compound; symmetry; system; functional; calculated bandgap [eV]; measured
HfAs2O6F2; P-3; -; r²SCAN+rVV10; 5.23; -
magnesium germanium nitride; P3m1; -; GW (G₀W₀@PBE); 1.29; MgGeN2 (Pna21): band gap 4.28 eV (film, optical transmittance)
lanthanum bromide; P63/m; in the LaCl3 lattice; DFT (PBE); 3.18; LaBr3 (hexagonal, P63/m): band gap 5.6 eV (single crystal, Ce-doped)
PbBiO2Br; P4mm; -; DFT (r2SCAN); 2.75; PbBiO2Br (alloy, I4/mmm): band gap 2.47 eV (optical absorption edge)
CdB21N21; P-6; -; hybrid DFT (HSE06); 4.14; -
gold(I) sulfide; Pn-3m; -; HSE06@PBE; 2.57; -
NaClF2; P3121; start: r²SCAN; GW (G₀W₀@r²SCAN); 7.21; -
Ag2InAlSe4; Pc; -; hybrid DFT (HSE06); 1.68; -
gallium telluride; -; two-dimensional (2D) nanosheet; HSE06@PBE; 2.02; -
Hg3PCl3; P-3m1; -; r²SCAN+rVV10; 1.87; -
Li2CAs2; I4/mmm; -; DFT (LDA); 0.64; -
FeCrBr6; R3; -; r²SCAN+rVV10; 1.19; -
LiSrPb; P-6m2; -; DFT (r2SCAN); 0.00; -
TaNbN2; Pmmn; -; optB88-vdW; 0.00; -
LaSeBr; R-3m; -; HSEsol; 3.70; -
Ti2V2Si3Sn; Pm; -; DFT (PBE); 0.00; -